With r2SCAN+rVV10, we obtain for KAuBrCl₂ (space group C2/m) a hull distance of 17 meV/atom, an energy of cohesion of 2.89 eV atom⁻¹, a density of 4.47 g/cm³ and a DFT+SOC formation energy of -1.119 eV atom⁻¹.

Calculations on Na₂Sn(OH)₆ (space group R3̄) with r2SCAN+rVV10 yield a hull distance of 8 meV/atom, an energy of cohesion of 3.91 eV atom⁻¹, a density of 3.19 g/cm³ and a DFT+SOC formation energy of -1.456 eV atom⁻¹. In experiments on it, the density is 3 g/cm³ (hexagonal, single crystal).

With DFT (r2SCAN), we obtain for LuBiO₄ (space group P2/c) a hull distance of 0.0 meV/atom, an energy of cohesion of 5.18 eV atom⁻¹, a density of 9.82 g/cm³ and a DFT+SOC formation energy of -2.104 eV atom⁻¹.

With DFT (r2SCAN), we obtain for AgCrTeO₆ (space group Cc) a hull distance of 59 meV/atom, an energy of cohesion of 4.04 eV atom⁻¹, a density of 5.91 g/cm³ and a DFT+SOC formation energy of -1.178 eV atom⁻¹.

With r2SCAN+rVV10, we obtain for Tl4Tb3TmS8 (space group R-3m) (remark: 4f levels left out) a hull distance of 1 meV/atom, a density of 6.96 g/cm³ and a DFT+SOC formation energy of -1.699 eV atom⁻¹.

With DFT (r2SCAN), we obtain for NaPr₂(SO₄)₂F₃ (space group C2/c) (remark: 4f levels left out) a hull distance of 0.0 meV/atom and a density of 4.57 g/cm³.

With DFT (r2SCAN), we obtain for Cs₃Hg₂F₉ (space group P3̄m1) a hull distance of 34 meV/atom, an energy of cohesion of 2.83 eV atom⁻¹, a density of 5.67 g/cm³ and a DFT+SOC formation energy of -2.061 eV atom⁻¹.

Calculations on Cs3NaCu2Cl6 (space group P-3m1) with r2SCAN+rVV10 yield a hull distance of 96 meV/atom, an energy of cohesion of 3.30 eV atom⁻¹ and a density of 2.98 g/cm³.

Calculations on KNaAuBi (space group P2₁/m) with r2SCAN+rVV10 yield a hull distance of 0.0 meV/atom, an energy of cohesion of 2.56 eV atom⁻¹, a density of 6.53 g/cm³ and a DFT+SOC formation energy of -0.431 eV atom⁻¹.

Calculations on Ca2EuTaO6 (space group Pc) with DFT (r2SCAN) yield a hull distance of 14 meV/atom, an energy of cohesion of 6.41 eV atom⁻¹, a density of 6.38 g/cm³ and a DFT+SOC formation energy of -3.285 eV atom⁻¹.

With r2SCAN+rVV10, we obtain for Si(NH3)2F4 (space group P21/c) a hull distance of 0.0 meV/atom, an energy of cohesion of 4.13 eV atom⁻¹ and a density of 2.06 g/cm³.

Calculations on cubic perovskite KTaO₃ with DFT (r2SCAN) yield a hull distance of 0.0 meV/atom, an energy of cohesion of 6.39 eV atom⁻¹, a density of 7.01 g/cm³ and a DFT+SOC formation energy of -2.924 eV atom⁻¹. When it is measured, the density is 7.013 g/cm³ (perovskite type, X-ray cell volume) and the formation enthalpy is -1408 kJ/mol (perovskite, powder, calorimetry).

Calculations on NaRuCl₅ (space group C2/c) with r2SCAN+rVV10 yield a hull distance of 50 meV/atom, an energy of cohesion of 3.19 eV atom⁻¹ and a density of 3.12 g/cm³.

With r2SCAN+rVV10, we obtain for LiPb₂BiO₄ (space group Pmmn) a hull distance of 77 meV/atom, an energy of cohesion of 4.10 eV atom⁻¹, a density of 7.65 g/cm³ and a DFT+SOC formation energy of -1.273 eV atom⁻¹.

Calculations on BaZnO₂ (space group P3₁21) with DFT (r2SCAN) yield a hull distance of 0.0 meV/atom, an energy of cohesion of 4.56 eV atom⁻¹ and a density of 5.80 g/cm³.

With r2SCAN+U, we obtain for Y2FeCrO6 (space group P21/c) a hull distance of 6 meV/atom and a density of 5.70 g/cm³.

With r2SCAN+rVV10, we obtain for Sr₈RhZn₂ (space group C2/m) a hull distance of 90 meV/atom, an energy of cohesion of 2.32 eV atom⁻¹ and a density of 3.27 g/cm³.

With DFT (r2SCAN), we obtain for Zn₃SnS₂F₆ (space group P3̄m1) a hull distance of 75 meV/atom, an energy of cohesion of 3.62 eV atom⁻¹, a density of 4.52 g/cm³ and a DFT+SOC formation energy of -2.043 eV atom⁻¹.

With r2SCAN+rVV10, we obtain for Cs₅AuPoO₂ (space group P4/mmm) a hull distance of 0.0 meV/atom, an energy of cohesion of 2.94 eV atom⁻¹, a density of 5.30 g/cm³ and a DFT+SOC formation energy of -1.155 eV atom⁻¹.

Calculations on Ca₂BiInO₆ (space group P2₁/c) with DFT (r2SCAN) yield a hull distance of 0.0 meV/atom, an energy of cohesion of 4.76 eV atom⁻¹, a density of 6.29 g/cm³ and a DFT+SOC formation energy of -2.122 eV atom⁻¹.

With r2SCAN+U, we obtain for SrMgCoF6 (space group P-31c) a hull distance of 25 meV/atom and a density of 3.76 g/cm³.

With r2SCAN+rVV10, we obtain for Sr₂MnNpSe₅ (space group Cmc2₁) a hull distance of 24 meV/atom, an energy of cohesion of 4.66 eV atom⁻¹, a density of 5.89 g/cm³ and a DFT+SOC formation energy of -1.786 eV atom⁻¹.

With r2SCAN+U, we obtain for Na₃Ni₂GaO₆ (space group C2/m) a hull distance of 9 meV/atom and a density of 4.89 g/cm³.

With DFT (r2SCAN), we obtain for K₃AgMg₂F₉ (space group C2/m) a hull distance of 31 meV/atom, an energy of cohesion of 4.15 eV atom⁻¹ and a density of 3.57 g/cm³.

With DFT (r2SCAN), we obtain for Rb₄NaNp₃O₁₂ (space group Im3̄m) a hull distance of 0.0 meV/atom, an energy of cohesion of 5.27 eV atom⁻¹, a density of 6.49 g/cm³ and a DFT+SOC formation energy of -2.748 eV atom⁻¹.

With r2SCAN+rVV10, we obtain for K₂Cr₂UTe₆ (space group C2/m) a hull distance of 32 meV/atom, an energy of cohesion of 3.61 eV atom⁻¹, a density of 5.39 g/cm³ and a DFT+SOC formation energy of -0.842 eV atom⁻¹.

With DFT (r2SCAN), we obtain for RaCmF₅ (space group C2/c) a hull distance of 16 meV/atom, an energy of cohesion of 5.58 eV atom⁻¹, a density of 8.09 g/cm³, a total magnetic moment of 0.00 μB per formula unit and a DFT+SOC formation energy of -4.184 eV atom⁻¹.

Calculations on NaYSnCl₆ (space group P3̄1c) with r2SCAN+rVV10 yield a hull distance of 31 meV/atom, an energy of cohesion of 3.93 eV atom⁻¹, a density of 2.97 g/cm³ and a DFT+SOC formation energy of -2.053 eV atom⁻¹.

Calculations on MgFe₂O₄ (space group P4₁22) with r2SCAN+U yield a hull distance of 0.0 meV/atom and a density of 4.52 g/cm³. In the lab, MgFe2O4 (spinel, Fd-3m) shows a density of 4.52 g/cm³ (X-ray density).

With r2SCAN+rVV10, we obtain for CsTl2BS3 (space group P21/m) a hull distance of 0.0 meV/atom, an energy of cohesion of 3.79 eV atom⁻¹, a density of 5.59 g/cm³ and a DFT+SOC formation energy of -0.751 eV atom⁻¹.

With DFT (r2SCAN), we obtain for Li2S5O16 (space group C2/c) a hull distance of 0.0 meV/atom, an energy of cohesion of 4.19 eV atom⁻¹ and a density of 2.39 g/cm³.

Calculations on Cs₆MgCl₈ (space group Fm3̄m) with r2SCAN+rVV10 yield a hull distance of 76 meV/atom, an energy of cohesion of 3.40 eV atom⁻¹ and a density of 2.99 g/cm³.